## Ga2MgSe4 in I-42m
r²SCAN+rVV10 results
enthalpy of formation: -0.9 eV/atom

## TlLiKI3 in P2_1/m
r²SCAN+rVV10 results
enthalpy of formation: -1.2 eV/atom

## Ni5SiP in P4/mmm
r2SCAN results
enthalpy of formation: -0.5 eV/atom

## RbBaAs in P-62m
HSE06 results
enthalpy of formation: -0.7 eV/atom

## ZnPd8P2 in C2/m
r2SCAN results
enthalpy of formation: -0.5 eV/atom

## Al2Pt3Ti in Pmmm
r2SCAN results
enthalpy of formation: -1.0 eV/atom

## W2P3O12 in R-3
r²SCAN+U results
enthalpy of formation: -2.3 eV/atom

## Al2CuCoRu2 in P4/mmm
HSE06 results
remark: doubtful: it includes the strain energy of another functional's geometry
enthalpy of formation: -0.2 eV/atom

## Li2NaCs2Br5 in C2/m
r2SCAN results
enthalpy of formation: -2.0 eV/atom

## AlCo3U2 in P6_3/mmc
r2SCAN results
enthalpy of formation: -0.2 eV/atom

## YBa2O3Cl in P4/nmm
r2SCAN results
enthalpy of formation: -3.3 eV/atom

## InAu4Sr2Si3 in P-4m2
SCAN results
remark: doubtful: it includes the strain energy of another functional's geometry
enthalpy of formation: -0.6 eV/atom

## AlGaIn3P5 in Cm
LDA results
enthalpy of formation: -0.3 eV/atom

## AlNiPt2 in P4/mmm
MACE-MPA-0 (machine-learned potential) results
enthalpy of formation: -0.7 eV/atom

## TiGaTa2C4 in P2/m
HSE06 results
enthalpy of formation: -0.3 eV/atom

## Zn4O3S in I-42m
r2SCAN results
enthalpy of formation: -1.4 eV/atom

## ZrHf2S2Se4 in C2/m
PET-MAD-S 1.6 (machine-learned potential) results
remark: doubtful: it includes the strain energy of another functional's geometry
enthalpy of formation: -1.6 eV/atom

## CoLaN3 in C2/m
r²SCAN+rVV10 results
enthalpy of formation: -0.6 eV/atom

## NaCuIn2Se4 in Aem2
vdW-DF-C09 results
enthalpy of formation: -0.5 eV/atom

## w-AlN
SCAN results
enthalpy of formation: -1.7 eV/atom
lab value: formation enthalpy = -318 kJ/mol (298 K, Kubaschewski thermochemical tables)

## Ni2VO7P in Cm
r²SCAN+U results
enthalpy of formation: -2.0 eV/atom

## PaPt3Cs2O12 in R-3m
r2SCAN results
enthalpy of formation: -1.3 eV/atom

## Pd2IrMg3La3 in P-62m
r2SCAN results
enthalpy of formation: -0.6 eV/atom

## Re6CsS8Br3 in P2_1/c
r2SCAN results
enthalpy of formation: -0.8 eV/atom